Computed values

[DFT-HSE06] Na3TbMo2O6 (space group C2/m) (remark: 4f moments left out): size of the largest magnetic moment inside any molybdenum atomic sphere = 1.72 μB
[DFT-r2SCAN] Pd5Ag2Sn (space group I4/mmm): mean Bader charge on palladium atoms = -0.22 e, mean Bader charge on silver atoms = 0.10 e, mean Bader charge on tin atoms = 0.91 e
[rMS-RPBEl] MoAs2 (space group Cmc21), at 12 GPa: V/N = 15.8 A^3/atom [lab value: MoAs2 (C2) at ambient pressure: volume 16.77 Å³/atom (diffraction)]
[DFT-r2SCAN] TlPrMo2O8(112) slab (space group P4/nnc), O termination above O and O: outward shift δz of outer O atoms with respect to mid-slab = -0.44 Å